Comparing methods with experiment: heat capacity at 300 K

### 2H-WSe2 (P63/mmc)
| source | value | notes |
|---|---|---|
| measured | 72.6 J/(mol K) | heat capacity, 298.15 K |
| r2SCAN+rVV10 | 69.6 J/(K mol WSe2) | calculated |

### α-NbO2 (I41/a)
| source | value | notes |
|---|---|---|
| measured | 57.48 J/(mol K) | heat capacity, α, 298.15 K |
| r2SCAN, quasi-harmonic to first order, at constant pressure, with the electrons' part, if any | 57.6 J/(K mol NbO2) | calculated |
| r²SCAN | 57.6 J/(K mol NbO2) | calculated |

### alpha-MoB
| source | value | notes |
|---|---|---|
| measured | 39.4 J/(mol K) | heat capacity, polycrystal, 298.16 K, drop calorimetry |
| PET-OMAD-S (machine-learned potential) | 37.6 J/(K mol MoB) | calculated |
| GGA-PBEsol | 37.4 J/(K mol MoB) | calculated |
| r2SCAN, quasi-harmonic to first order, at constant pressure, with the electrons' part, if any | 37.6 J/(K mol MoB) | calculated |
| r²SCAN | 37.6 J/(K mol MoB) | calculated |

### hcp Hf (P63/mmc)
| source | value | notes |
|---|---|---|
| measured | 6.15 cal/(mol K) | heat capacity, hcp, 298.15 K |
| measured | 25.73 J/(mol K) | heat capacity, hcp, 293 K |
| measured | 26.1 J/(mol K) | heat capacity, hcp, 293 K |
| measured | 25.3 J/(mol K) | heat capacity, 273 K |
| GGA-PBEsol | 25.18 J/(K mol Hf) | calculated |
| r²SCAN | 25 J/(K mol Hf) | calculated |
| PET-OMAD-S (machine-learned potential) | 24.69 J/(K mol Hf) | calculated |
| GGA-PBE | 25.24 J/(K mol Hf) | calculated |

### palladinite (PdO)
| source | value | notes |
|---|---|---|
| measured | 7.53 cal/(mol K) | heat capacity, 298 K |
| GGA-PBE | 39.66 J/(K mol PdO) | calculated |
| r²SCAN | 38.48 J/(K mol PdO) | calculated |
| PBEsol, quasi-harmonic to first order, at constant pressure | 39.2 J/(K mol PdO) | calculated |
| GGA-PBEsol | 38.48 J/(K mol PdO) | calculated |
| PET-OMAD-S (machine-learned potential) | 38.88 J/(K mol PdO) | calculated |

### NbO (Pm-3m)
| source | value | notes |
|---|---|---|
| measured | 9.86 cal/(mol K) | heat capacity, 298 K |
| measured | 41.3 J/(mol K) | heat capacity, 300 K |
| measured | 41.29 J/(mol K) | heat capacity, 298 K |
| a learned potential, quasi-harmonic to first order, at constant pressure, without any electrons' part, on a structure that the potential relaxed and DFT didn't | 39.6 J/(K mol NbO) | calculated |

### V3Te4 (C2/m)
| source | value | notes |
|---|---|---|
| measured | 181 J/(mol K) | heat capacity, 298.15 K, calorimetry |
| r2SCAN, quasi-harmonic to first order, at constant pressure, with the electrons' part, if any | 175 J/(K mol V3Te4) | calculated |

### hexagonal LaBr3 (P63/m)
| source | value | notes |
|---|---|---|
| measured | 24.429 cal/(mol K) | heat capacity, 298 K |
| measured | 99.56 J/(mol K) | heat capacity, 298 K |
| GGA-PBEsol | 99.56 J/(K mol LaBr3) | calculated |

### LiHF2 (R-3m)
| source | value | notes |
|---|---|---|
| measured | 70.16 J/(mol K) | heat capacity, 298.15 K, National Bureau of Standards evaluation of calorimetric data |
| GGA-PBEsol | 67.28 J/(K mol LiHF2) | calculated |
| PET-OMAD-S (machine-learned potential) | 68.12 J/(K mol LiHF2) | calculated |

### β-Sr2SiO4 (P21/c)
| source | value | notes |
|---|---|---|
| measured | 134.3 J/(mol K) | heat capacity, 298.15 K, evaluated compilation |
| r²SCAN | 133 J/(K mol Sr2SiO4) | calculated |
| a learned potential, quasi-harmonic to first order, at constant pressure, without any electrons' part, on a structure that the potential relaxed and DFT didn't | 131.6 J/(K mol Sr2SiO4) | calculated |
| r2SCAN, quasi-harmonic to first order, at constant pressure, with the electrons' part, if any | 133 J/(K mol Sr2SiO4) | calculated |

### wurtzite BN
| source | value | notes |
|---|---|---|
| measured | 16.51 J/(mol K) | heat capacity, w-BN (wurtzite), 300 K |
| measured | 16.63 J/(mol K) | heat capacity, wurtzite, 298 K |
| PET-OMAD-S (machine-learned potential) | 17.09 J/(K mol BN) | calculated |
| r²SCAN | 16.14 J/(K mol BN) | calculated |
| GGA-PBEsol | 16.36 J/(K mol BN) | calculated |
| GGA-PBE | 16.7 J/(K mol BN) | calculated |

### KO3Br (R3m)
| source | value | notes |
|---|---|---|
| measured | 104.9 J/(mol K) | heat capacity, trigonal, 298 K |
| GGA-PBEsol | 107.8 J/(K mol KO3Br) | calculated |

### NdTaO4 (C2/c)
| source | value | notes |
|---|---|---|
| measured | 121.4 J/(mol K) | heat capacity, powder, 298.15 K, adiabatic calorimetry |
| r2SCAN, quasi-harmonic to first order, at constant pressure, with the electrons' part, if any | 116.4 J/(K mol NdTaO4) | calculated |

### CsCl-type MgAg
| source | value | notes |
|---|---|---|
| measured | 48.8 J/(mol K) | heat capacity, 290 to 373 K |
| measured | 50.2 J/(mol K) | heat capacity, 298 K |
| LDA | 49.12 J/(K mol MgAg) | calculated |
| GGA-PBE | 49.92 J/(K mol MgAg) | calculated |
| PET-OMAD-S (machine-learned potential) | 49.32 J/(K mol MgAg) | calculated |
| GGA-PBEsol | 49.44 J/(K mol MgAg) | calculated |

### tetragonal BaO2
| source | value | notes |
|---|---|---|
| measured | 66.9 J/(mol K) | heat capacity, 298 K |
| measured | 67.3 J/(mol K) | heat capacity, 298.15 K |
| measured | 16.1 cal/(mol K) | heat capacity, 298.15 K |
| r²SCAN | 68.1 J/(K mol BaO2) | calculated |
| PET-OMAD-S (machine-learned potential) | 69.24 J/(K mol BaO2) | calculated |
| GGA-PBEsol | 69.3 J/(K mol BaO2) | calculated |

### rock-salt ThN
| source | value | notes |
|---|---|---|
| measured | 45.18 J/(mol K) | heat capacity, 298.15 K, National Bureau of Standards selected value |
| measured | 45.2 J/(mol K) | heat capacity, 298 K |
| measured | 44.9 J/(mol K) | heat capacity, 298.15 K |
| measured | 45.1 J/(mol K) | heat capacity, 300 K, low-temperature calorimetry |
| GGA-PBEsol | 45.26 J/(K mol ThN) | calculated |
| r²SCAN | 45.78 J/(K mol ThN) | calculated |